First-principles data

Calculations on HfN2Th in R-3m with r2SCAN yield a minimum plasma energy over polarizations of 4.17 eV, a solar-weighted absorptance of a planar surface of 32 %, a localised surface plasmon Q factor (−ε1/ε2) for 633 nm light of 1.77, a reflectance at 633 nm of 78 %, a difference in %R between polarizations (λ = 633 nm) of 5 points and a second-largest principal plasma energy ħω_p as a fraction of the largest of 1.
With HSE06, we obtain for cubic antiperovskite BrORb3 a calculated minimum direct band gap of 1.61 eV.
Calculations on BiLiO2 in C2/c with r2SCAN+rVV10 yield a ρ_calc of 6.99 g cm⁻³, a formation energy with respect to competing phases of 65 meV per atom and an E_coh of 4.02 eV per atom.
With PET-OMAD-S (machine-learned potential), we obtain for Li2TaAsO6 in R-3 a min. optical phonon freq. at Γ (imag. as negative) of 83.77 cm-1.
With r2SCAN+rVV10, we obtain for As2Ba2Be in Pnnm an E_form of -1.0 eV per atom.
Calculations on Al-doped 4H-SiC (10^17.9 cm⁻³) grown at 2200 °C with an anion share of 0.8 with VASP (PBEsol with hybrid band edges) (remark: in holes, at the solubility limit) yield a log10 doping limit (cm⁻³) of 17.88.
With r2SCAN+rVV10, we obtain for Zr3N2S2Cl2 in P-3m1 a ρ_calc of 4.16 g cm⁻³, a formation energy with respect to competing phases of 6 meV per atom and an E_coh of 6.09 eV per atom.
With HSE06, we obtain for FeNa2S4Si in I222 a calculated band gap of 3.0 eV.
With PET-OMat-S+D3(BJ) (machine-learned potential), we obtain for sphalerite-type CdTe (-3% [111] uniaxial strain) a κl,avg (300 K) of 4.191 W/(m K), a lattice thermal conductivity perpendicular to the c axis at 300 K of 4.401 W/(m K), a lattice thermal conductivity in the c direction at 300 K of 3.770 W/(m K) and an average lattice thermal conductivity of the isotopically pure crystal at 300 K of 4.264 W/(m K). When unstrained CdTe (F-43m) is measured, the thermal conductivity is 7.5 W/(m K) (300 K).
Calculations on I4PdPt in Pc with PBEsol (remark: doubtful) yield a low-frequency dielectric constant of 18.
Calculations on a sheet of Ge2S5Sc2 in P-3m1 (layer number N = 1) with rev-vdW-DF2 yield a cleaving energy of 0.3 J m-2.
Calculations on K2S3Sn in Cmc21 (gap: HSE06, wavelength: 589, thickness: 500) with r2SCAN+rVV10 with independent particles and HSE06's gap, at 589 nm yield a refractive index at 589 nm (for photon energies below the direct gap) of 2.17 and a Δn at 589 nm (for hν < direct Eg) of 0.204.